DFT results

Mg4SiGe in R-3m; GGA-PBEsol; lowest optical phonon at the zone centre (negative if imaginary) 100.5 cm⁻¹; mean linear thermal expansion coefficient at 300 K 14.77 10⁻⁶/K; thermal expansion coefficient across the c axis at 300 K 14.93 10⁻⁶/K; thermal expansion coefficient along the c axis at 300 K 14.46 10⁻⁶/K; mean Grüneisen parameter at 300 K 1.367; heat capacity at constant pressure at 300 K 139.38 J/(mol K)
Au2 Si2 Y1 in No. 139; PET-OMAD-S (machine-learned potential); lowest optical phonon at the zone centre (negative if imaginary) 55.30 cm⁻¹; mean linear thermal expansion coefficient at 300 K 14.48 10⁻⁶/K; mean Grüneisen parameter at 300 K 2.467; heat capacity at constant pressure at 300 K 119.10 J/(mol K); entropy at 298.15 K 185.15 J/(mol K)
Sc5YN6 in P-3m1; PET-OMAD-S (machine-learned potential); lowest optical phonon at the zone centre (negative if imaginary) 103.3 cm⁻¹; mean linear thermal expansion coefficient at 300 K 8.352 10⁻⁶/K; mean Grüneisen parameter at 300 K 1.778; heat capacity at constant pressure at 300 K 234.1 J/(mol K); entropy at 298.15 K 203.4 J/(mol K)
CdAlPS in R3m; GGA-PBEsol; lowest optical phonon at the zone centre (negative if imaginary) 69.11 cm⁻¹; mean electronic relative permittivity 7.229; mean linear thermal expansion coefficient at 300 K 4.050 10⁻⁶/K; mean Grüneisen parameter at 300 K 0.547; heat capacity at constant pressure at 300 K 87.72 J/(mol K); entropy at 298.15 K 112.56 J/(mol K)
TaRhNi2 in P4/mmm; r²SCAN; lowest optical phonon at the zone centre (negative if imaginary) 124.7 cm⁻¹; mean linear thermal expansion coefficient at 300 K 8.251 10⁻⁶/K; mean Grüneisen parameter at 300 K 2.068; heat capacity at constant pressure at 300 K 95.76 J/(mol K); entropy at 298.15 K 124.28 J/(mol K)
Cu1 Ta3 in No. 65; PET-OMAD-S (machine-learned potential); lowest optical phonon at the zone centre (negative if imaginary) 59.81 cm⁻¹; mean linear thermal expansion coefficient at 300 K 9.237 10⁻⁶/K; mean Grüneisen parameter at 300 K 1.988; heat capacity at constant pressure at 300 K 97.96 J/(mol K); entropy at 298.15 K 157.72 J/(mol K)
Mo3 Nb1 in No. 123; PET-OMAD-S (machine-learned potential); lowest optical phonon at the zone centre (negative if imaginary) 164.2 cm⁻¹; mean linear thermal expansion coefficient at 300 K 5.426 10⁻⁶/K; thermal expansion coefficient across the c axis at 300 K 5.460 10⁻⁶/K; thermal expansion coefficient along the c axis at 300 K 5.357 10⁻⁶/K; mean Grüneisen parameter at 300 K 1.552; heat capacity at constant pressure at 300 K 93.60 J/(mol K)
tetragonal zircon BiVO$_{4}$ in No. 141; GGA-PBEsol; lowest optical phonon at the zone centre (negative if imaginary) 71.01 cm⁻¹; mean linear thermal expansion coefficient at 300 K 6.921 10⁻⁶/K; thermal expansion coefficient across the c axis at 300 K 4.232 10⁻⁶/K; thermal expansion coefficient along the c axis at 300 K 12.30 10⁻⁶/K; mean Grüneisen parameter at 300 K 1.087; heat capacity at constant pressure at 300 K 117.18 J/(mol K); vs experiment: BiVO4 (monoclinic, C2/c): linear thermal expansion coefficient 4.664 10⁻⁶/K (ceramic, 298 to 508 K, dilatometry)
Co1 Cu1 Sn1 Ti1 in No. 216; GGA-PBEsol; lowest optical phonon at the zone centre (negative if imaginary) 130.4 cm⁻¹; mean linear thermal expansion coefficient at 300 K 13.18 10⁻⁶/K; mean Grüneisen parameter at 300 K 2.370; heat capacity at constant pressure at 300 K 96.64 J/(mol K); entropy at 298.15 K 137.56 J/(mol K)
B2 Ga1 N2 P1 in No. 119; GGA-PBEsol; lowest optical phonon at the zone centre (negative if imaginary) 220.5 cm⁻¹; mean linear thermal expansion coefficient at 300 K 4.540 10⁻⁶/K; thermal expansion coefficient across the c axis at 300 K 5.755 10⁻⁶/K; thermal expansion coefficient along the c axis at 300 K 2.112 10⁻⁶/K; mean Grüneisen parameter at 300 K 1.106; heat capacity at constant pressure at 300 K 90.90 J/(mol K)
beta-ZrSi; GGA-PBEsol; lowest optical phonon at the zone centre (negative if imaginary) 162.5 cm⁻¹; mean linear thermal expansion coefficient at 300 K 7.130 10⁻⁶/K; mean Grüneisen parameter at 300 K 1.532; heat capacity at constant pressure at 300 K 44.42 J/(mol K); entropy at 298.15 K 47.42 J/(mol K); vs experiment: ZrSi (phase not stated): linear thermal expansion coefficient 8.3 10⁻⁶/K
Ge1 O4 Ti1 in No. 65; PET-OMAD-S (machine-learned potential); lowest optical phonon at the zone centre (negative if imaginary) 110.2 cm⁻¹; mean linear thermal expansion coefficient at 300 K 6.515 10⁻⁶/K; mean Grüneisen parameter at 300 K 1.377; heat capacity at constant pressure at 300 K 110.22 J/(mol K); entropy at 298.15 K 94.98 J/(mol K)
Mg1 Pt2 Ta1 in No. 123; r²SCAN; lowest optical phonon at the zone centre (negative if imaginary) 89.19 cm⁻¹; mean linear thermal expansion coefficient at 300 K 9.844 10⁻⁶/K; mean Grüneisen parameter at 300 K 2.134; heat capacity at constant pressure at 300 K 96.88 J/(mol K); entropy at 298.15 K 139.60 J/(mol K)
O8 Si3 Ti1 in No. 12; GGA-PBEsol; lowest optical phonon at the zone centre (negative if imaginary) 129.6 cm⁻¹; mean linear thermal expansion coefficient at 300 K 4.274 10⁻⁶/K; mean Grüneisen parameter at 300 K 1.140; heat capacity at constant pressure at 300 K 186.6 J/(mol K); entropy at 298.15 K 124.6 J/(mol K)
Zr2TiNi in P4/mmm; GGA-PBEsol; lowest optical phonon at the zone centre (negative if imaginary) 113.3 cm⁻¹; mean linear thermal expansion coefficient at 300 K 11.22 10⁻⁶/K; mean Grüneisen parameter at 300 K 1.795; heat capacity at constant pressure at 300 K 100.24 J/(mol K); entropy at 298.15 K 151.64 J/(mol K)
As1 La2 P1 in No. 166; r²SCAN; lowest optical phonon at the zone centre (negative if imaginary) 94.73 cm⁻¹; mean linear thermal expansion coefficient at 300 K 9.536 10⁻⁶/K; thermal expansion coefficient across the c axis at 300 K 10.14 10⁻⁶/K; thermal expansion coefficient along the c axis at 300 K 8.333 10⁻⁶/K; mean Grüneisen parameter at 300 K 1.507; heat capacity at constant pressure at 300 K 96.92 J/(mol K)